DFT results

HSE06 gives ScCu5Sn2 (P4/mmm) a theoretical E_gap of 0.00 eV.
HSE06 predicts that Rb2MgSnSe4 (rubidium magnesium tin selenide) (I-42m, tetragonal) has a theoretical E_gap of 2.95 eV.
r2SCAN predicts that rock-salt CdTe (Fm-3m) (+1.5% biaxial strain in the (111) plane) has a theoretical E_gap of 0.00 eV. In the lab, unstrained CdTe (F-43m) shows a band gap of 1.47 eV (direct).
HSE06 predicts that Al8Ta6O27F (P1, triclinic) has a theoretical E_gap of 1.38 eV.
HSE06 predicts that BaSO4 (I41/amd, tetragonal) has a theoretical E_gap of 7.74 eV.
HSE06+D3(BJ) gives C26H12Br4GaS14 (P21/m, monoclinic) (+1.6% (001) biaxial strain, out-of-plane dimension fixed) a theoretical E_gap of 0.00 eV.
r²SCANh gives CaAg2SiSe4 (I222, orthorhombic) a theoretical E_gap of 1.02 eV.
r2SCAN predicts that the Y-Sc-Ni compound YSc4Ni5 (P4/mmm, tetragonal) has a theoretical E_gap of 0.00 eV.
r²SCAN+rVV10 gives C8H6N4 (P-1, triclinic) a theoretical E_gap of 3.44 eV.
LAK predicts that cubic perovskite KCoF3 has a theoretical E_gap of 1.99 eV.
r2SCAN gives SrPd2Zn3 (P6/mmm) a theoretical E_gap of 0.00 eV.
GW (G0W0@r²SCAN) gives AcTaO4 (actinium tantalum oxide) (I41/a, tetragonal) a theoretical E_gap of 7.08 eV.
TASK predicts that SiS2 (Pna21, orthorhombic) has a theoretical E_gap of 4.19 eV.
HSE06 gives Ac2Si3O9 (I23) a theoretical E_gap of 3.09 eV.
B3PW91 gives MgZn4S5 (magnesium zinc sulfide) (I-4, tetragonal) (using the MgZn4Se5 cell parameters) a theoretical E_gap of 3.15 eV.
HSE06 predicts that CsYTe2 (cesium yttrium telluride) (R-3m, rhombohedral) has a theoretical E_gap of 1.95 eV.
r2SCAN predicts that the Mo-Co-Ir compound MoCo2Ir (Cmcm, orthorhombic) has a theoretical E_gap of 0.00 eV.
HSE06 predicts that Ag2VPO6 (C2/m, monoclinic) (under 6 GPa) has a theoretical E_gap of 3.17 eV.
GW (G0W0@PBEsol) predicts that Rh4Bi4Se3S (R3) (+0.8% uniaxial strain along [11-20]) has a theoretical E_gap of 0.62 eV.
HSEsol predicts that Ca2IrAgC (calcium iridium silver carbide) (P4/mmm, tetragonal) has a theoretical E_gap of 0.00 eV.
HSE06 predicts that SrTcBr6 (strontium technetium bromide) (C2/m, monoclinic) has a theoretical E_gap of 2.50 eV.
r²SCAN+rVV10 gives C13H6S12 (P-1) a theoretical E_gap of 1.00 eV.
PBEsol+D3(BJ)-ATM predicts that YbB12 (ytterbium boride) (Fm-3m, cubic) has a theoretical E_gap of 0.00 eV. Experimentally, it has a band gap of 0.01 eV (face-centered cubic, single crystal, four-probe dc resistance).
HSE06 gives CsAlS3 (cesium aluminum sulfide) (Cc, monoclinic) a theoretical E_gap of 3.64 eV.
HISS+SOC gives a (010)-cut slab of Sc3In2Se6 (scandium indium selenide) (thickness t ≈ 12 Å (ordered-cell indices)) a theoretical E_gap of 0.00 eV.
HSE06 gives Cu3PSe4 (Pmn21) a theoretical E_gap of 1.07 eV. Experiment gives it a band gap of 1.35 eV (optical band gap).
GW (G0W0@r²SCAN) predicts that BaSiN2 (Cmce) has a theoretical E_gap of 4.61 eV. When BaSiN2 (Cmce) is measured, the band gap is 4.1 eV (powder, diffuse reflectance).
GW (G0W0@HSE06) predicts that monoclinic AlNbO4 (uniaxially strained by -0.75% along [010]) has a theoretical E_gap of 6.24 eV.
HSE06 gives fcc NpH2 (+2.4% (001) biaxial strain) (remark: not the ground state) a theoretical E_gap of 0.00 eV.
HSE06 gives NiPtF6 (nickel platinum fluoride) (Fm-3m, cubic) a theoretical E_gap of 3.82 eV.
r²SCAN+rVV10 predicts that Ta2Ni2AlIn (P-4m2) has a theoretical E_gap of 0.32 eV.
HSE06 gives AgUF6 (silver uranium fluoride) (R-3, rhombohedral) a theoretical E_gap of 3.80 eV.